DFT results

hexagonal Pd2Ge (space group P-62m) by PBEsol -> magnetic moment per atom 0.0 μB per atom
SrCaV(PO4)2 (space group #2) by HSE06 -> magnitude of the largest V magnetic moment within atomic spheres 2.23 μ_B
HfTe5 (hafnium pentatelluride) (space group #8), nanosheet, 3-layer stack by r2SCAN+rVV10 -> calculated E_gap 0.4 eV; vs expt.: bulk HfTe5 (Cmcm): band gap 0.01 eV (single crystal, 15 K, ARPES)
SrCa3Ni (space group #31) by r2SCAN+rVV10 -> hyperbolic spectral bandwidth Δ(ħω) 0.00 eV, interband ε2 averaged over 800–2500 nm 35
GeSeS (space group #14), temperature: 600 K by r2SCAN+rVV10 -> cubic force at classical thermal amplitudes (% of harmonic) 24, percent 4-phonon contribution to τ⁻¹ of heat-carrying phonons 19, Wigner coherence term as a percentage of total κL 9
Ba5Ge2Br2 (space group #64) by HSE06 -> calculated min. direct gap 0.46 eV, calculated band gap with SOC 0.41 eV
chalcopyrite zinc silicon phosphide by r2SCAN -> second-order elastic constant C33 148 GPa, second-order elastic constant C44 77.6 GPa, second-order elastic constant C66 75.2 GPa
CsKU2O7 (space group #123) by HSE06 -> calculated min. direct gap 3.64 eV, calculated band gap with SOC 2.78 eV, calculated smallest same-k valence-to-conduction gap with SOC 3.18 eV
RbKGeSeS2 (space group C2/m) by r2SCAN+rVV10 -> formation enthalpy -1.1 eV per atom
ordered GeAs1.5P0.5 (space group #8), temperature: 900, bands: hse06, carriers: holes, doping: 19 by r2SCAN's bands fitted to HSE06's (with spin-orbit coupling) -> HSE06 band gap of the underlying bands, including spin–orbit coupling 1.63 eV
ZnSnF6 (zinc hexafluorostannate) (space group #148) by r2SCAN -> Zn RMS displacement per axis at 298 K 0.095 angstrom, Sn RMS displacement per axis at 298 K 0.085 angstrom, F RMS displacement per axis at 298 K 0.121 angstrom
Mg5Ag2P4 (space group #121) by r2SCAN -> volume per atom 20 Å³/atom
TiNb3Mo (space group #8) by r2SCAN -> Nb–Mo nearest-neighbor distance 2.74 angstrom, Ti–Mo nearest-neighbor distance 2.75 angstrom, nearest-neighbour Nb–Nb distance 2.78 angstrom
Lu2WO6 (space group #19), Lu self-interstitial by r2SCAN with HSE06 band edges (remark: further charges may be stable) -> zero-phonon line for hole capture in charge state +2 3.69 eV, dFC (hole capture, initial charge state +2) 0.75 eV, ⟨ħω⟩ (h⁺ capture, initial q = +2) 77 meV, emission peak energy for radiative hole capture in charge state +2 2.93 eV
ordered Hf0.5Zr0.5O2 (space group #7), H interstitial defect paired with Mg substituting for Hf, ordered mixed crystal by PBE0 -> binding energy of the complex for Mg_Hf[2-] + H_i[+] → (Mg_Hf-H_i)[-] (energy cost of separating the pair) 0.80 eV, binding energy of the complex for Mg_Hf[2-] + H_i[-] → (Mg_Hf-H_i)[3-] (energy cost of separating the pair) -0.05 eV
NaCd2InS4 (space group #42) by r2SCAN -> median optical excitation energy 6.230 eV
SrHg2In2 (space group #139) by r2SCAN -> imaginary part of the dielectric constant due to interband transitions at 3 eV 13, imaginary part of the dielectric constant due to interband transitions at 5 eV 3.1
Sr3Mn2N4 (space group #52) by HSE06 -> calculated E_gap 1.4 eV
HfNb2C2 (space group #71), neutral Nb monovacancy, μ_Nb at the Nb-rich limit by r2SCAN -> defect formation energy without geometry optimisation 5.48 eV, change in net magnetic moment 0.0 μ_B
ZrRh6Ge4 (space group P-6m2) by r2SCAN -> occupation n_4d per Zr atom 2.8, EF-referenced center of mass of the occupied Zr 4d partial DOS -2.69 eV, occupation n_4d per Rh atom 8.4, EF-referenced center of mass of the occupied Rh 4d partial DOS -2.86 eV, occupation n_4s per Ge atom 1.3, EF-referenced center of mass of the occupied Ge 4s partial DOS -9.66 eV
Sr6Zn2Al (space group #71) by r2SCAN -> volume per atom 38 Å³/atom
Mg2MoRh5B2 (space group #127) by r2SCAN -> plasma frequency 3.61 eV, r.m.s. Fermi speed 4.37 ×10⁵ m/s, ρ0 × λ 18.0 ×10⁻¹⁶ Ω m², ħω_p,min 2.81 eV, largest principal value of ωp 4.82 eV, best-axis ρλ 9.85 ×10⁻¹⁶ Ω m²
AgPN2 (space group #122) by HSE06 -> formation enthalpy -0.1 eV per atom
TaNb14Al (space group #123) by r2SCAN -> stiffness matrix element C11 246 GPa, stiffness matrix element C12 136 GPa, stiffness matrix element C13 135 GPa, stiffness matrix element C33 246 GPa, stiffness matrix element C44 24.4 GPa, stiffness matrix element C66 30.7 GPa
Ag2MnAuCl6 (space group #1) by r2SCAN+U+rVV10 -> Mn magnetic moment 4.29 μ_B, Au magnetic moment -0.08 μ_B
La13Gd3O24 (space group #5), temperature: 600 K by r2SCAN -> frequency at 50% cumulative lattice thermal conductivity for 100 nm grains 51 cm⁻¹, frequency at 90% cumulative lattice thermal conductivity for 100 nm grains 114 cm⁻¹
orthorhombic calcium metatantalate by r2SCAN -> bulk modulus K 141 GPa
Sc3BiSbTe (space group #13), superlattice, 2/2 stacking by PET-OMAD-S (machine-learned potential) -> formation enthalpy -1.0 eV per atom
LaBiO4 (space group #14) by r2SCAN -> rate of change of the band gap with pressure 18.3 meV/GPa, calculated change in band gap per unit volumetric strain -2.27 eV, calculated dE_g^dir/d ln V -2.24 eV, B 124 GPa
Cu2ZnSnS4 (CZTS) (space group #112), temperature: 300 K by r2SCAN -> κL 9.3 W m⁻¹ K⁻¹, kL (no isotope scattering) 9.4 W m⁻¹ K⁻¹, lattice contribution to the thermal conductivity with 100 nm grains 3.7 W m⁻¹ K⁻¹, lattice thermal diffusivity 4.9 mm²/s, volumetric heat capacity at constant volume 1.91 MJ/(m³ K), heat-capacity-weighted mean anharmonic linewidth relative to frequency (%) 2.0; vs expt.: Cu2ZnSnS4 (I-4): thermal conductivity 5.1 W/(m K) (single crystal, 295 K, 3-omega method)
PdU2S4 (space group #43) by HSE06 -> calculated min. direct gap 1.11 eV
Ni3Pt2Cu3 (space group Pmmm) by r2SCAN -> DOS at the Fermi level 0.74 per eV per atom